Zn<sub>2</sub>InGaP<sub>2</sub>O<sub>2</sub> [Pm, monoclinic], m/n superlattice, m = 1, n = 1 by DFT-r2SCAN → reflectance at 589 nm 25.62 %, refractive index at 589 nm 2.956, extinction coefficient at 589 nm 0.496, refractive index at 193 nm 2.064, extinction coefficient at 193 nm 2.112
Gd<sub>2</sub>SiBr<sub>2</sub> [P-3m1, trigonal] by r2SCAN+rVV10 shifted to the HSE06 gap → refractive index at long wavelengths 3.73, electronic permittivity 13.9, refractive index at 589 nm 2.33, birefringence at long wavelengths 1.421, birefringence at 589 nm 1.678, onset of direct absorption at 1 per μm 0.66 eV
Y<sub>3</sub>Rh<sub>9</sub>In<sub>3</sub>Si<sub>2</sub> [P-62m, hexagonal] by DFT-r2SCAN → reflectance (450 nm) 49 %, reflectance (550 nm) 54 %, reflectance (633 nm) 58 %, reflectance (650 nm) 58 %
cubic SrN<sub>2</sub>O<sub>6</sub>(111)/rhombohedral Sb<sub>2</sub>TeSe<sub>2</sub>(0001) stack by r2SCAN+rVV10 with HSE06 band edges → valence offset (film less substrate) -4.39 eV
CsNaCaI4 [Pnma] by DFT-r2SCAN → bulk modulus 12 GPa
Gd<sub>2</sub>ZrO<sub>5</sub> [Cmcm, orthorhombic] by DFT-r2SCAN → free path beyond which half of the heat is carried at 300 K by the Boltzmann equation in r2SCAN 60.4 nm, share of the heat-carrying phonons' scattering that is by four-phonon collisions at 300 K by the Boltzmann equation in r2SCAN 5.7 %
cubic perovskite silver tantalate by PET-OMAD-S (machine-learned potential) → volume 12.3 Å³/atom [lab value: AgTaO3 (R3c): volume = 12.10 Å³/atom (diffraction)]
NbAg<sub>4</sub> [R-3m, rhombohedral] by DFT-HSE06 → volume 17.6 Å³/atom
KLi2NpBr6 [R3] by r2SCAN+U → energy above hull 49 meV/atom, density 4.19 g/cm³
Be2SeTe [I-42d], Bi substituting for Te, 1 in 16 by DFT (LDA) (remark: doubtful: it includes the strain energy of another functional's geometry) → substitution energy 2.63 eV
GaMo<sub>4</sub>Se<sub>8</sub> [F-43m, cubic] by DFT-r2SCAN → formation energy -0.70 eV/atom
Mg2Ag3In [C2/c] by DFT-r2SCAN → permittivity at 633 nm (ε1) -22, permittivity at 633 nm (ε2) 20